## B2 NiAl (Pm3̄m)
vdW-DF2 results
shear modulus of a randomly oriented polycrystal: 58.7 GPa
isotropic modulus of elasticity E: 155 GPa
effective isotropic Poisson ratio: 0.318
second-order elastic constant C11: 180 GPa
second-order elastic constant C12: 123 GPa
second-order elastic constant C13: 123 GPa
expt.: shear modulus = 71.5 GPa (polycrystal, 295 K), Young's modulus = 206 GPa (B2), Poisson's ratio = 0.313 (298 K), C11 = 204.6 GPa (single crystal), C12 = 135.4 GPa (single crystal)

## rocksalt CrN (Fm3̄m)
r2SCANh results
shear modulus of a randomly oriented polycrystal: 209 GPa
isotropic modulus of elasticity E: 500 GPa
effective isotropic Poisson ratio: 0.198
second-order elastic constant C11: 634 GPa
second-order elastic constant C12: 97.3 GPa
second-order elastic constant C13: 97.3 GPa
expt.: Young's modulus = 400 GPa (298 K); CrN (Fm-3m): Poisson's ratio = 0.22 (film), C11 = 540 GPa (film, X-ray diffraction strain analysis of a polycrystalline coating)

## wolframite-type MgWO₄
r2SCAN meta-GGA results
shear modulus of a randomly oriented polycrystal: 67.1 GPa
isotropic modulus of elasticity E: 175 GPa
effective isotropic Poisson ratio: 0.305
second-order elastic constant C11: 232 GPa
second-order elastic constant C12: 102 GPa
second-order elastic constant C13: 103 GPa

## Nb₄AlC₃ MAX phase
SCAN results
shear modulus of a randomly oriented polycrystal: 154 GPa
isotropic modulus of elasticity E: 376 GPa
effective isotropic Poisson ratio: 0.223
second-order elastic constant C11: 446 GPa
second-order elastic constant C12: 130 GPa
second-order elastic constant C13: 134 GPa
expt.: shear modulus = 127 GPa (413 MAX phase), Young's modulus = 306 GPa (413 MAX phase), Poisson's ratio = 0.2 (413 MAX phase)

## Bi12SiO20 (I23)
r2SCANh results
shear modulus of a randomly oriented polycrystal: 30.6 GPa
isotropic modulus of elasticity E: 79.4 GPa
effective isotropic Poisson ratio: 0.295
second-order elastic constant C11: 133 GPa
second-order elastic constant C12: 30.7 GPa
second-order elastic constant C13: 30.7 GPa
expt.: shear modulus = 33 GPa, Young's modulus = 84 GPa, Poisson's ratio = 0.28, C11 = 129.8 GPa, C12 = 28 GPa (295 K)

## TmPO4 (I41/amd)
DFT (PBEsol) results
shear modulus of a randomly oriented polycrystal: 72.5 GPa
isotropic modulus of elasticity E: 189 GPa
effective isotropic Poisson ratio: 0.302
second-order elastic constant C11: 296 GPa
second-order elastic constant C12: 34.5 GPa
second-order elastic constant C13: 104 GPa
expt.: Young's modulus = 162 GPa (polycrystal, 98% dense), Poisson's ratio = 0.303 (polycrystal, 98% dense)

## rutile GeO₂ (P4₂/mnm)
vdW-DF2 results
shear modulus of a randomly oriented polycrystal: 106 GPa
isotropic modulus of elasticity E: 264 GPa
effective isotropic Poisson ratio: 0.243
second-order elastic constant C11: 217 GPa
second-order elastic constant C12: 122 GPa
second-order elastic constant C13: 124 GPa
expt.: shear modulus = 150 GPa (tetragonal, isotropic average), Young's modulus = 378 GPa (tetragonal), Poisson's ratio = 0.26 (tetragonal, isotropic average), C11 = 337.2 GPa (single crystal, ultrasonics), C12 = 188.2 GPa (single crystal, ultrasonics), C13 = 187.4 GPa (rutile structure, 298 K)

## FeOCl (Pmmn)
rVV10 results
shear modulus of a randomly oriented polycrystal: 25.4 GPa
isotropic modulus of elasticity E: 63.9 GPa
effective isotropic Poisson ratio: 0.259
second-order elastic constant C11: 124 GPa
second-order elastic constant C12: 55.6 GPa
second-order elastic constant C13: 19.9 GPa

## chalcopyrite CuGaS₂ (I4̄2d)
r2SCAN meta-GGA results
shear modulus of a randomly oriented polycrystal: 39.4 GPa
isotropic modulus of elasticity E: 103 GPa
effective isotropic Poisson ratio: 0.301
second-order elastic constant C11: 117 GPa
second-order elastic constant C12: 68.5 GPa
second-order elastic constant C13: 70.2 GPa

## ZrB₁₂ (Fm3̄m)
vdW-DF2 results
shear modulus of a randomly oriented polycrystal: 202 GPa
isotropic modulus of elasticity E: 463 GPa
effective isotropic Poisson ratio: 0.147
second-order elastic constant C11: 423 GPa
second-order elastic constant C12: 116 GPa
second-order elastic constant C13: 116 GPa
expt.: C11 = 443 GPa (low-temperature measurement), C12 = 129 GPa (low-temperature measurement)

## Eu (Im3̄m)
r2SCAN+D4 results
shear modulus of a randomly oriented polycrystal: 9.88 GPa
isotropic modulus of elasticity E: 24.5 GPa
effective isotropic Poisson ratio: 0.238
expt.: Eu (bcc, Im-3m): shear modulus = 7.9 GPa (300 K), Young's modulus = 18.2 GPa, Poisson's ratio = 0.152

## zircon-type CeVO₄
MS2 results
shear modulus of a randomly oriented polycrystal: 38.1 GPa
isotropic modulus of elasticity E: 102 GPa
effective isotropic Poisson ratio: 0.343
second-order elastic constant C11: 195 GPa
second-order elastic constant C12: 33.2 GPa
second-order elastic constant C13: 70.8 GPa